compound, source, magnetic order
Pa (I4/mmm), measured, none
"Fe3Ge (Pm-3m, by magnetisation and Mössbauer spectroscopy)", measured, ferromagnetic